Within r2SCAN+rVV10, rhombohedral SmBrClF (R3m) (remark: 4f levels left out) is found to have a calculated layer band gap of 4.62 eV.

Within r²SCAN, tetragonal La14YSc (P4/mmm) is found to have a bulk over shear modulus of 2.11, a longitudinal sound speed of 2.58 km/s, a transverse sound speed of 1.39 km/s, a mean sound speed of 1.55 km/s, a Debye temperature of 140 K and a minimum lattice thermal conductivity of 0.27 W/(m K).

The (11-20) surface of ZrPtGe (P63mc) (6.4 Å film) was studied in GGA-PBEsol, where its surface energy equals 2.11 J/m2.

Within r²SCAN, Ti3Ni4Sb4 (I-42m) is found to have a field gradient Vzz (Ni) of -2.91 ×10²¹ V/m², a field gradient's asymmetry (Ni) of 0.03, a quadrupole coupling size (Ni) of 11.4 MHz and a highest NQR line (Ni) of 5.70 MHz.

tetragonal Sr2Ni4Sb3As (P-4m2) was studied in r²SCAN, where its width of hyperbolic range equals 0.00 eV and its mean interband ε2 from 800 to 2500 nm equals 29.

Within r2SCAN+rVV10, orthorhombic GdAsTe (Pnma) is found to have a net moment of 0.00 μB/atom.

Within MACE-MPA-0 (machine-learned potential), the (001) surface of TaMo (Pmmm) (11.4 Å film) is found to have a surface energy of 2.72 J/m2.

Within r²SCAN, orthorhombic Ba2LaInO5 (Cmc2_1) is found to have an electron density of states mass of 0.44 m_e, an effective density of conduction states at 300 K of 7.3e+18 per cm³, a distance to the next conduction band of 0.86 eV, a hole mass of 4.3 m_e, a hole density of states mass of 8.2 m_e and an effective density of valence states at 300 K of 5.9e+20 per cm³.

orthorhombic KGe2N3 (Cmc2_1) was studied in AFQMC on cohesion (against r2SCAN), where its correction by AFQMC to the cohesive energy equals 0.10 eV per atom.

tetragonal RbSr2Cr2F11 (I4/mmm) was studied in r2SCAN+U shifted to the HSE06 gap, where its refractive index at long wavelengths equals 1.48, its electronic permittivity equals 2.18, its refractive index at 589 nm equals 1.48, its birefringence at long wavelengths equals 0.002, its birefringence at 589 nm equals 0.001 and its Abbe number equals 80.

B vacancy in Ca3BN3 (P4/mmm) was studied in HSE, where its transition level above valence band (-2/-3) equals 1.20 eV and its transition level below conduction band (-2/-3) equals 0.13 eV.

The (11-1) face of monoclinic Y2O2(O2) (C2/m) was studied in r²SCAN, where its surface energy equals 0.99 J/m2.

Within r²SCAN, monoclinic Nb5C2 (C2/c) is found to have an interband ε2 (0.5 eV) of 73, an interband ε2 (0.75 eV) of 59, an interband ε2 (1 eV) of 43, an interband ε2 (1.25 eV) of 35, an interband ε2 (1.5 eV) of 30 and an interband ε2 (2 eV) of 23.

a tetragonal CuGaTe2(110)/cubic ZnTe(110) stack was studied in HSE (remark: this method missed its lab check), where its conduction offset (film less substrate) equals -0.39 eV.

tetragonal FrRb3S2 (P-4m2) was studied in r2SCAN+rVV10, where its energy above hull equals 20 meV/atom, its density equals 3.72 g/cm³ and its formation energy with spin-orbit coupling equals -1.201 eV/atom.

monoclinic Ta4P4TeSe3 (C2) was studied in HSE, where its energy of formation equals -0.71 eV/atom.

Within HSE, orthorhombic SrAl2SiO3N2 (P2_12_12_1) is found to have a calculated band gap of 5.26 eV.

Within MACE-MPA-0 (machine-learned potential), monoclinic SrV2MoO8 (C2/m) is found to have a lowest optical phonon at the zone centre (negative if imaginary) of -70.40 cm⁻¹.

Within r²SCAN, cubic Ta2MnRu (Fm-3m) is found to have a lowest optical phonon at the zone centre (negative if imaginary) of 148.6 cm⁻¹.

monoclinic NaLaCoWO6 (P2_1) was studied in r2SCAN+U and HSE06, where its elastic constant (C44) equals 65.4 GPa, its elastic constant (C55) equals 63.0 GPa, its elastic constant (C66) equals 62.6 GPa, its elastic constant (C15) equals 4.2 GPa, its elastic constant (C25) equals -1.2 GPa and its elastic constant (C35) equals 5.1 GPa.

Within r2SCAN+rVV10, trigonal Mo2TeS3 (P3m1) is found to have an elastic constant (C11) of 204 GPa, an elastic constant (C12) of 49.8 GPa, an elastic constant (C13) of 11.1 GPa, an elastic constant (C33) of 51.4 GPa, an elastic constant (C44) of 16.2 GPa and an elastic constant (C14) of 0.1 GPa.

In experiments on Ca4Bi6O13 (Amm2), a = 7.206 Å (X-ray diffraction, on the paper's own axes). Within HSE, orthorhombic Ca4Bi6O13 (Amm2) (at 20 GPa) is found to have a lattice constant a of 6.947 Å, a lattice constant b of 16.08 Å, a lattice constant c of 5.580 Å, a density of 8.645 g/cm³, a mean distance to the nearest neighbour of 2.095 Å and a shortest distance from O to its first shell of neighbours of 1.985 Å.

tetragonal TiIr5Al4 (P4/mmm) was studied in r²SCAN, where its calculated band gap with spin-orbit coupling equals 0.00 eV.

cubic ScNiPdAl (F-43m) was studied in r²SCAN, where its states at the Fermi level per eV per atom of its element (Sc 3d) equals 0.51, its states at the Fermi level per eV per atom of its element (Ni 3d) equals 0.58, its states at the Fermi level per eV per atom of its element (Pd 4d) equals 0.23 and its states at the Fermi level per eV per atom of its element (Al 3p) equals 0.45.